Calculated properties

With DFT-r2SCAN, we obtain for Ca2Cu4Ga5 in Immm an energy above hull of 87 meV/atom, a cohesive energy of 3.37 eV/atom, a states at Fermi level of 0.31 per eV per atom, an unenhanced Sommerfeld coefficient of 8.0 mJ/(mol K²) and a density of 5.92 g/cm³.

Calculations on MgMnVS4 in Imm2 with DFT-r2SCAN yield an isochoric heat capacity (50 K) of 28.0 J/(mol K), an isochoric heat capacity (100 K) of 83.3 J/(mol K), an isochoric heat capacity (200 K) of 138.6 J/(mol K), an isochoric heat capacity (298 K) of 156.8 J/(mol K), an isochoric heat capacity (600 K) of 170.1 J/(mol K) and an isochoric heat capacity (1000 K) of 172.9 J/(mol K).

Calculations on TaIrSi in F-43m with PET-OMAD-S (machine-learned potential) yield a lowest optical phonon at the zone centre (negative if imaginary) of 194.0 cm⁻¹, a mean linear thermal expansion coefficient at 300 K of 6.707 10⁻⁶/K, a mean Grüneisen parameter at 300 K of 1.782, a heat capacity at constant pressure at 300 K of 69.39 J/(mol K) and an entropy at 298.15 K of 90.69 J/(mol K).

With DFT-r2SCAN, we obtain for CrFe5Ir6 in Immm an energy above hull of 28 meV/atom, a cohesive energy of 5.98 eV/atom, a states at Fermi level of 0.43 per eV per atom, an unenhanced Sommerfeld coefficient of 12.1 mJ/(mol K²), a density of 15.33 g/cm³ and a formation energy with spin-orbit coupling of -0.176 eV/atom.

With r2SCAN+rVV10, we obtain for BaTaNbS6 in P3 an isochoric heat capacity (50 K) of 70.2 J/(mol K), an isochoric heat capacity (100 K) of 124.2 J/(mol K), an isochoric heat capacity (200 K) of 182.7 J/(mol K), an isochoric heat capacity (298 K) of 203.4 J/(mol K), an isochoric heat capacity (600 K) of 218.7 J/(mol K) and an isochoric heat capacity (1000 K) of 222.3 J/(mol K).

Calculations on Er2Al3Si2 in C2/m with DFT-r2SCAN yield an energy above hull of 0.0 meV/atom, a states at Fermi level of 0.26 per eV per atom, an unenhanced Sommerfeld coefficient of 4.34 mJ/(mol K²) and a density of 6.05 g/cm³.

Calculations on Ti5Ir in Cmmm with r2SCAN, harmonic yield a ratio of the lowest phonon gap's upper edge to its lower (1 if there is no gap) by r2SCAN of 1, a zero-point energy by r2SCAN of 32.3 meV per atom and a vibrational entropy at 298 K by r2SCAN of 192.6 J/(mol K).

Calculations on amorphous Mo31W19Si10B40 with DFT-r2SCAN (remark: a learned potential made the glass) yield a states at Fermi level of 0.42 per eV per atom and a bare Sommerfeld coefficient of 1.18 ×10⁻⁴ k_B/K per atom.

Calculations on amorphous 95.8TiO2·4.2La2O3 with r2SCAN+rVV10 (remark: a learned potential made the glass) yield a vibrational entropy at 300 K of 2.12 k_B per atom and a zero-point energy of 73.3 meV/atom.

Calculations on Ti4Rh5Al in P4/mmm with DFT-r2SCAN yield an energy above hull of 43 meV/atom, a cohesive energy of 5.83 eV/atom, a states at Fermi level of 1.01 per eV per atom, an unenhanced Sommerfeld coefficient of 23.7 mJ/(mol K²) and a density of 8.44 g/cm³.

Calculations on CaNi3Si2 in P6/mmm ((10-10)-plane biaxial strain: -1%) with PBEsol+DMFT yield an electronic heat capacity coefficient γ of 8.556 mJ/(mol K²).

With r2SCAN+rVV10, we obtain for La4SnGeTe2 in P2/m an energy above hull of 32 meV/atom, a cohesive energy of 5.13 eV/atom, a states at Fermi level of 0.12 per eV per atom, an unenhanced Sommerfeld coefficient of 2.32 mJ/(mol K²), a density of 6.16 g/cm³ and a formation energy with spin-orbit coupling of -1.449 eV/atom.

Calculations on Sr4Mg3Zn in P4/mmm with DFT-r2SCAN yield an energy above hull of 42 meV/atom, a cohesive energy of 1.79 eV/atom, a states at Fermi level of 0.81 per eV per atom, an unenhanced Sommerfeld coefficient of 15.20 mJ/(mol K²) and a density of 2.91 g/cm³.

Calculations on NbMn4Fe in F-43m with DFT-r2SCAN yield an energy above hull of 161 meV/atom, a cohesive energy of 3.88 eV/atom, a states at Fermi level of 0.69 per eV per atom, an unenhanced Sommerfeld coefficient of 9.72 mJ/(mol K²) and a density of 7.69 g/cm³.

With DFT-r2SCAN, we obtain for YZrCu2 in P4/mmm an energy above hull of 53 meV/atom, a cohesive energy of 4.55 eV/atom, a states at Fermi level of 0.72 per eV per atom, an unenhanced Sommerfeld coefficient of 6.80 mJ/(mol K²) and a density of 6.71 g/cm³.

With DFT-r2SCAN, we obtain for Nb3Al3C in Fd-3m an energy above hull of 36 meV/atom, a cohesive energy of 5.89 eV/atom, a states at Fermi level of 0.39 per eV per atom, an unenhanced Sommerfeld coefficient of 6.44 mJ/(mol K²) and a density of 6.01 g/cm³.

Calculations on Zr62Si38 glass with DFT-r2SCAN (remark: a learned potential made the glass) yield a vibrational entropy at 300 K of 3.62 k_B per atom and a zero-point energy of 37.8 meV/atom.

With DFT-r2SCAN, we obtain for TaNi2P2 in P-3m1 an energy above hull of 38 meV/atom, a cohesive energy of 5.49 eV/atom, a states at Fermi level of 0.50 per eV per atom, an unenhanced Sommerfeld coefficient of 5.95 mJ/(mol K²), a density of 8.93 g/cm³ and a formation energy with spin-orbit coupling of -0.682 eV/atom.

Calculations on Cu2ZrTe3 in P21/m with r2SCAN+rVV10 yield an energy above hull of 23 meV/atom, a cohesive energy of 4.20 eV/atom, a states at Fermi level of 0.05 per eV per atom, an unenhanced Sommerfeld coefficient of 0.66 mJ/(mol K²), a density of 6.42 g/cm³ and a formation energy with spin-orbit coupling of -0.565 eV/atom.

Calculations on Sc4Rh2Pt3 in C2/m with DFT-r2SCAN yield an energy above hull of 86 meV/atom, a cohesive energy of 5.98 eV/atom, a states at Fermi level of 0.40 per eV per atom, an unenhanced Sommerfeld coefficient of 8.46 mJ/(mol K²), a density of 10.62 g/cm³ and a formation energy with spin-orbit coupling of -1.073 eV/atom.

With DFT-r2SCAN, we obtain for Sc5Ti3N8 in R-3m a heat capacity at constant pressure at 300 K of 306 J/(mol K), a specific heat at 300 K of 0.635 J/(g K) and an electrons part of heat capacity of 3 J/(mol K).

With DFT-r2SCAN, we obtain for orthorhombic CoTe2 in Pnnm a vibrational entropy (50 K) of 11.7 J/(mol K), a vibrational entropy (100 K) of 39.6 J/(mol K), a vibrational entropy (200 K) of 82.8 J/(mol K), a vibrational entropy (298 K) of 110.7 J/(mol K), a vibrational entropy (600 K) of 162.0 J/(mol K) and a vibrational entropy (1000 K) of 199.8 J/(mol K). As measured, it has a standard entropy of 114.5 J/(mol K) (298.15 K, adiabatic-shield calorimetry from 5 K).

With PBEsol+DMFT, we obtain for YNbAsO in P4/nmm an electronic heat capacity coefficient γ of 6.196 mJ/(mol K²).

With DFT-r2SCAN, we obtain for Ba2CuZn3Sn4 in P-4m2 an energy above hull of 38 meV/atom, a cohesive energy of 2.97 eV/atom, a states at Fermi level of 0.27 per eV per atom, an unenhanced Sommerfeld coefficient of 6.3 mJ/(mol K²), a density of 6.70 g/cm³ and a formation energy with spin-orbit coupling of -0.431 eV/atom.